Simulation summary

r2SCAN+U predicts that SrFeTeO6 [C2] has a formation energy of -1.83 eV/atom.
r2SCAN predicts that CoRh [P-6m2] has a nearest neighbours (Co–Rh) of 2.58 Å.
r2SCAN gives the Ba-Sn compound BaSn [Cmcm] a volume of 40.0 Å³/atom. When it is measured, the volume is 38.53 Å³/atom (diffraction).
HSE06 predicts that Al2STe2 [Imm2] (fixed Ga2STe2 cell) has a calculated smallest direct gap of 3.415 eV.
r2SCAN with HSE06 band edges gives the V_{B} defect in CaGe(BO3)2 [R-3] a zero phonon line (electron capture at charge +1) of 3.48 eV, a relaxation energy (electron capture at charge +1) of 2.78 eV, a mean phonon energy (electron capture at charge +1) of 54 meV, a lower bound on the Huang Rhys factor (electron capture at charge +1) of 51.5 and a classical barrier to nonradiative capture (electron capture at charge +1) of 0.04 eV.
r2SCAN predicts that SnGeO4 [I41md] (remark: signs depend on the cell's orientation) has a Pockels coefficient (r33) of 0.21 pm/V, a Pockels coefficient (r13) of 0.18 pm/V and a Pockels coefficient (r51) of 0.03 pm/V.
r2SCAN gives the (010) lead zirconate titanate 50/50 surface [Cm] (outermost layer half a plane of O, subsurface Pb2ZrTiO2) a mean surface energy of 1.13 J/m², a filled surface states above valence top of 0.24 eV and a mean tensile surface stress averaged over directions of 1.5 N/m.
r2SCAN predicts that ScTe [P63/mmc] (at 600 K) has a frequency below which heat is carried (50%) of 52 cm-1 and a frequency below which heat is carried (90%) of 102 cm-1.
r2SCAN + SOC gives Pd5InAs (palladium indium arsenide) [P4/mmm] (remark: The undoped crystal's own electrons and holes change the coefficient by 10 μV/K or more up to 10²⁰ per cm³ at 300 K, up to 10²¹ at 600 K and up to 10²¹ at 900 K, and the second set's often at heavier doping and lower temperature too. Those values, of which some even have their sign reversed, hang on the overlap, and on giving electrons and holes the same relaxation time. r2SCAN can close a real gap) a undoped Seebeck coefficient (a, 300 K) of -2 μV/K, a undoped Seebeck coefficient (a, 600 K) of -1 μV/K, a undoped Seebeck coefficient (a, 900 K) of 0 μV/K, a undoped Seebeck coefficient (c, 300 K) of -2 μV/K, a undoped Seebeck coefficient (c, 600 K) of -1 μV/K and a undoped Seebeck coefficient (c, 900 K) of 0 μV/K.
r2SCAN predicts that Cu2InO4 (copper indium oxide) [I4_1/a] has a volume of 10.3 Å³/atom.
r2SCAN with HSE06 band edges predicts that the N_{O} defect in Ca2BiVO6 (calcium bismuth vanadium oxide) [Cmc2_1] (4a site (0, 0.05, 0.32), most favorable growth conditions for the defect) has a formation energy with Fermi level at valence band top (charge 0) of 3.74 eV and a formation energy with Fermi level at valence band top (charge -1) of 4.60 eV.
r2SCAN+U predicts that LiGaNpCl6 (lithium gallium neptunium chloride) [P4_2nm] has a mean Bader basin volume (Li) of 4.1 Å³, a mean Bader basin volume (Ga) of 22.5 Å³, a mean Bader basin volume (Np) of 18.6 Å³ and a mean Bader basin volume (Cl) of 34.1 Å³.
r2SCAN gives Ag2Cr3SbS8 [R-3m] an electrons per atom (filled shells, Ag 4d) of 9.7, a band centre from the valence band top (filled shells, Ag 4d) of -3.42 eV, an electrons per atom (filled shells, Cr 3d) of 4.7, a band centre from the valence band top (filled shells, Cr 3d) of -2.29 eV, an electrons per atom (filled shells, Sb 5s) of 1.5 and a band centre from the valence band top (filled shells, Sb 5s) of -10.40 eV.
r2SCAN+rVV10 gives BaPdO3 [P63mc] a volume of 14.8 Å³/atom.
r2SCAN predicts that Hf3GeC2 [P6_3/mmc] has a mean interband ε2 from 800 to 2500 nm of 20.
PET-MAD-S 1.6+D3(BJ) (machine-learned potential) gives YSO [Cmce] a lowest optical phonon at the zone centre (negative if imaginary) of 118.3 cm⁻¹, a mean lattice thermal conductivity at 300 K of 6.888 W/(m K) and a mean lattice thermal conductivity at 300 K with a single isotope of each element of 6.910 W/(m K).